rubidium nickel fluoride (Rb2NiF6) [Fm-3m]
functional: r2SCAN+U
electronic dielectric constant: 2.24
lattice contribution to the static dielectric constant: 2.33
optical refractive index: 1.50
birefringence magnitude: 0.000
sub-gap reflectivity R: 0.040
αel: 10.4 Å³ per formula unit

tin oxide (SnO2) [C2/m]
functional: SevenNet-l3i5 (machine-learned potential)
mean atomic volume: 13 Å^3/atom
observed: SnO2 (P42/mnm): volume = 11.91 Å³/atom (diffraction)

W2Be17 [R-3m]
functional: r2SCAN meta-GGA
5d-projected local density of states at the Fermi level per eV per tungsten atom: 1.47

Ba-Au-Sn compound BaAuSn2 [Cmcm]
functional: r2SCAN meta-GGA
volume-normalized absorption cross section of a small nanosphere in water (400–700 nm): 17 μm²/μm³
volume-normalized absorption cross section of a small nanosphere in water (700–1350 nm): 7.6 μm²/μm³

Ba-Au-Zn compound Ba2Au3Zn [Fmmm]
functional: r2SCAN meta-GGA
spectral width of the indefinite-permittivity range: 0.00 eV
mean ε2 over 800–2500 nm (interband only, no Drude term): 17

LaAg2Zn [R-3m], neutral Ag-on-Zn antisite, 32-atom cell
functional: r2SCAN meta-GGA
mean radial shift ⟨Δr⟩ of the defect's first neighbours (negative if inward): 0.056 Å
maximum host-atom displacement Δr_max: 0.056 Å

Ca-Pd-Ag compound Ca2PdAg [P4/mmm]
functional: r2SCAN meta-GGA
ΔEf: -0.5 eV atom⁻¹

MnFeIr2Co2In2 [P-4m2]
functional: PET-OMat-S (machine-learned potential)
mean atomic volume: 15 Å^3/atom

beta-Ti3Au [Pm-3n]
functional: LAK
mean atomic volume: 17 Å^3/atom
observed: volume = 16.54 Å³/atom (diffraction)

cadmium mercury zinc selenide (CdHgZnSe3) [P3m1], in the unit cell of CdHgZnS3
functional: Stillinger-Weber (force field)
bulk modulus: 84 GPa

Ca-V-Ir compound Ca2VIr3 [P63/mmc]
functional: r2SCAN meta-GGA
mean net atomic charge of Ca from Bader analysis: 1.32 e
mean net atomic charge of V from Bader analysis: 1.07 e
mean net atomic charge of Ir from Bader analysis: -1.24 e

Mg2Cd3S4Se [R3m]
functional: DFT (PBEsol)
min. optical phonon freq. at Γ (imag. as negative): 26.72 cm⁻¹

LuHOSe(100) surface [P21/m], 5.1 Å thick film
functional: DFT (PBEsol)
VBM depth below vacuum: 5.3 eV

Ba3SrCa2Te6 [C2/m]
functional: r2SCAN+rVV10 shifted to the HSE06 gap
n (E ∥ b, λ = 589 nm): 2.57
refractive index at 589 nm in a direction 49° from the a axis: 2.57
index of refraction at 589 nm for light polarized 36° from the c-axis: 2.60

2H-SnS2 [P-3m1], sheet, 5 layers
functional: r2SCAN+D3(BJ)
cleavage energy: 0.3 J m⁻²

Ca2CoC [I-42d], Sr substituting for Ca, 1 in 12
functional: r2SCAN+SOC
remark: doubtful: it includes the strain energy of another functional's geometry
substitutional energy: 0.3 eV

BaZnSnSb2 [Cmc21]
functional: r2SCAN+rVV10
ΔEf: -0.5 eV atom⁻¹

Cu-Ga compound Cu3Ga [Pm-3m]
functional: r2SCAN meta-GGA
NN Cu–Cu separation: 2.58 Å
shortest Cu–Ga distance: 2.58 Å

Cr-Ni-Rh-Ir compound CrNiRhIr [Pmm2]
functional: r2SCAN meta-GGA
Cr 3d PDOS per atom integrated over occupied states: 5.0
centroid of the occupied Cr 3d PDOS (EF = 0): -2.40 eV
Ni 3d PDOS per atom integrated over occupied states: 8.7
centroid of the occupied Ni 3d PDOS (EF = 0): -2.23 eV
Rh 4d PDOS per atom integrated over occupied states: 8.3
centroid of the occupied Rh 4d PDOS (EF = 0): -3.04 eV

Ca-La-Mg compound Ca2La2Mg3 [Cmmm]
functional: r2SCAN meta-GGA
resistivity–mean free path product along the worst axis: 63.4 ×10⁻¹⁶ Ω m²

Cu6GaO8Br [Fm-3m]
functional: r2SCAN meta-GGA
net spin moment: 0.0 μ_B/atom

Ta-Rh-Ir compound Ta2Rh3Ir3 [Pmmm]
functional: r2SCAN meta-GGA
elastic shear modulus: 196 GPa
Young's modulus E: 488 GPa
Poisson's ratio ν: 0.24
ρ: 17.7 g/cm^3
B: 318 GPa
universal anisotropy index (5G_V/GR + KV/KR − 6): 0.28

Nb3SBr3Cl4 [P3m1]
functional: r2SCAN+rVV10
Nb 4d PDOS per atom integrated over occupied states: 3.9
S 3p PDOS per atom integrated over occupied states: 4.3
DOS-weighted average of E − E_VBM over occupied S 3p states: -3.09 eV
Br 4p PDOS per atom integrated over occupied states: 5.1
DOS-weighted average of E − E_VBM over occupied Br 4p states: -3.93 eV
Cl 3p PDOS per atom integrated over occupied states: 5.4

RhTe on a 6H-SiC (0001) substrate
functional: r2SCAN meta-GGA
areal energy density of the interface: 0.95 J m⁻²

Ca-Ag-Au compound Ca3AgAu3 [Imm2]
functional: r2SCAN meta-GGA
3d-projected local density of states at the Fermi level per eV per calcium atom: 0.37
4d-projected local density of states at the Fermi level per eV per silver atom: 0.030
5d-projected local density of states at the Fermi level per eV per gold atom: 0.038

crystalline Ti3HfC4–amorphous Al2O3 interface, with 4.5 O/nm² at the interface
functional: r2SCAN with HSE06 band edges
remark: a learned potential made the glass; doubtful
Schottky barrier height for holes: 4.648 eV

interface between Mo (110) and Mo2N (101) (anti-anatase type)
functional: r2SCAN+rVV10
W_sep: 4.67 J m⁻²
interfacial work of adhesion (bounded above by 2γ of the metal): 4.67 J m⁻²
wetting angle: 67 °
interfacial spacing d: 1.44 Å

Y-Mg-Au compound Y3Mg4Au4 [Immm]
functional: r2SCAN meta-GGA
11 component of the elastic stiffness tensor in Voigt notation: 93.5 GPa
12 component of the elastic stiffness tensor in Voigt notation: 72.5 GPa
13 component of the elastic stiffness tensor in Voigt notation: 70.0 GPa
22 component of the elastic stiffness tensor in Voigt notation: 93.7 GPa
23 component of the elastic stiffness tensor in Voigt notation: 50.1 GPa
33 component of the elastic stiffness tensor in Voigt notation: 94.5 GPa

Al3O3(PO4) [P21/c]
functional: HSE06 hybrid DFT
computed band gap Eg: 6.5 eV

strontium ruthenium oxide (SrRuO3) [Pnma]
functional: r2SCAN meta-GGA
elastic shear modulus: 77 GPa
observed: shear modulus = 60.1 GPa (sound velocities)

LaHTeS [Pm]
functional: rev-vdW-DF2
mean atomic volume: 26 Å^3/atom

ordered Rb0.5K0.5HgBr3 [R3]
functional: r2SCAN with spin–orbit coupling
valence-band spin splitting: 14 meV
valence-band spin-splitting constant: 0.32 eV Å
spin splitting ΔCB: 0.00 meV
linear spin-splitting coefficient of the conduction band: 0.08 eV Å